Crystal; Symmetry; System; Functional; Remark; Result; expt.
Mg2VO3; P-3m1; -; r2SCAN+U; -; "phonon mean free path at 50% cumulative lattice thermal conductivity at 300 K (BTE, r2SCAN+U) 23.2 nm; relative weight of four-phonon processes in the scattering of heat-conducting phonons at 300 K (r2SCAN+U Boltzmann transport) 9.1 %"; -
Ge₂MgO₇Sr₂ melilite; -; -; hybrid DFT (HSE06); -; "calculated smallest direct gap 5.58 eV; calculated band gap with SOC 5.48 eV"; -
Ti-Ir compound TiIr₅; Cmmm; neutral v_Ir defect (site 3 of 3), supercell size: 36 atoms; r2SCAN+D3(BJ)-ATM; -; DOS near E_F (about ±0.4 eV) 0.781 states/eV per atom; -
Ti-Co-Ga compound TiCo₄Ga₅; P4/mmm; -; DFT (r2SCAN); -; net spin moment 0.00 μ_B/atom; -
barium copper oxide (Ba₂Cu₂O₅); Pna2₁; -; DFT (r2SCAN); -; "powder SHG coefficient 14.8 pm/V; maximum SHG coefficient d for parallel pump and harmonic polarizations 34.6 pm/V; Miller's ratio 0.209 pm/V"; -
BaGe₄Rh₂S₆; Pbca; -; DFT (r2SCAN); -; "vibrational free energy F_vib at T = 50 K 40 meV/atom; vibrational free energy F_vib at T = 100 K 37 meV/atom; vibrational free energy F_vib at T = 200 K 22 meV/atom; vibrational free energy F_vib at T = 298 K -2 meV/atom; vibrational free energy F_vib at T = 600 K -119 meV/atom; vibrational free energy F_vib at T = 1000 K -332 meV/atom"; -
Ag₃AsO₄; P4̄3n; -; mBEEF; -; mean atomic volume 15.2 Å³/atom; volume = 14.31 Å³/atom (diffraction)
Mn2BiS; R-3m; -; DFT-PBEsol; -; compression modulus 67 GPa; -
Ga₂S₂Se; Imm2; -; M06-SX; -; calculated E_g (direct) 2.128 eV; -
Bi₂O₂S; Pnnm; sulfur 2p3/2 core state; hybrid DFT (HSE06); -; binding energy with respect to the top of the valence band 159.05 eV; -
amorphous Si38Hf36La26 oxide; -; -; r2SCAN+rVV10; a learned potential made the glass; "dens. 5.889 g/cc; Young's modulus E 92.7 GPa; avg. CN of cations 5.61; mean bond length 2.107 Å; energy of formation ΔE_f -3.46 eV atom⁻¹"; -
C₁₄H₁₄N₄S₂; P2₁/c; -; r2SCAN+rVV10; -; "V_zz at the S nucleus -19.3 ×10²¹ V/m²; (V_xx − V_yy)/V_zz at the S site 0.87; absolute value of the nuclear quadrupole coupling constant of sulfur 32.4 MHz; highest nuclear quadrupole resonance frequency of sulfur 18.1 MHz"; -
CCa₂Ge₂Ru₂; C2/m; -; DFT (r2SCAN); -; ρ × λ (worst axis) 67.5 ×10⁻¹⁶ Ω m²; -
amorphous Al64Si29Mg7 oxide; -; -; r2SCAN+rVV10; "a learned potential made the glass; this method failed its lab check; its conductivities tend to be low"; harmonic (Allen-Feldman) thermal conductivity at 600 K 1.51 W/m-K; -
As₄Ni₂Pd₂Ti₂Zr; Pm; -; DFT (r2SCAN); -; "average QTAIM charge of Zr 1.60 e; average QTAIM charge of Ti 1.46 e; average QTAIM charge of Ni -0.12 e; average QTAIM charge of Pd -0.46 e; average QTAIM charge of As -0.84 e"; -
Y-Pd-Al compound YPd₂Al₉; I4₁/amd; -; DFT (r2SCAN); -; calculated bandgap 0.00 eV; -